compound & space group & functional & remark & E_form [eV atom⁻¹] & expt. \\
\hline
In4BAs4Sb & R3m & PBEsol & - & 0.11 & - \\
Co3In4 & R-3m & r2SCAN & - & 0.14 & - \\
rhombohedral Sr3Zn3SiGe2 & R32 & r2SCAN & - & -0.57 & - \\
cubic perovskite potassium nickel trifluoride & - & revPBE+D3 & - & -2.15 & - \\
hexagonal lutetium manganite & P63cm & optB88-vdW & - & -2.92 & - \\
rhombohedral Ir2AuIn4 & R-3m & r2SCAN & - & -0.21 & - \\
rhombohedral ordered Mg0.25Hg0.5Zn0.25Te & R3m & PBEsol & - & -0.36 & - \\
tetragonal VMnIr2 & P4/mmm & r2SCAN & - & -0.50 & - \\
hexagonal MgScZn & P-62m & r2SCAN & - & -0.25 & - \\
monoclinic VTaC2 & C2/m & PBEsol & - & -0.58 & - \\
orthorhombic Bi2CdGeO6 & Pbcn & r2SCAN & - & -1.49 & - \\
orthorhombic ordered ZnAs0.5P0.5 & P212121 & r2SCAN+rVV10 & - & -0.21 & - \\
rhombohedral Sr4MgGa2 & R-3m & r2SCAN & - & -0.24 & - \\
triclinic C10H6S2 & P-1 & PET-OMat-S (machine-learned potential) & doubtful: it includes the strain energy of another functional's geometry & 0.01 & - \\
monoclinic MoSnS2Se2 & Pm & r2SCAN & doubtful: it includes the strain energy of another functional's geometry & -0.45 & - \\
GeO & Pmma & mBEEF & doubtful: it includes the strain energy of another functional's geometry & -1.15 & GeO (phase not stated): formation enthalpy = -261.9 kJ/mol, or -1.357 eV/atom (298 K) \\
delta-strontium metasilicate & - & r2SCAN & - & -3.23 & SrSiO3 (C2/c): formation enthalpy = -1633.9 kJ/mol (298 K) \\
TiBi2AlO6 & R3 & rev-vdW-DF2 & doubtful: it includes the strain energy of another functional's geometry & -2.26 & - \\
trigonal ordered Ba0.5Ca0.5CuP & P-3m1 & r2SCAN+D3(BJ) & doubtful: it includes the strain energy of another functional's geometry & -0.94 & - \\
hexagonal Sc5Ga3 & P63/mcm & r2SCAN & - & -0.61 & formation enthalpy = -0.616 eV per atom (by high-temperature direct synthesis calorimetry) \\
tetragonal Co3ZnAl2 & P4/mmm & r2SCAN & - & -0.32 & - \\
tetragonal Co5Ru11 & P4/mmm & r2SCAN & - & 0.24 & - \\
Ba2Lu2O5 & Ima2 & r2SCAN & - & -3.37 & - \\
hexagonal AcVGe3 & P63/mmc & r2SCAN & - & -0.58 & - \\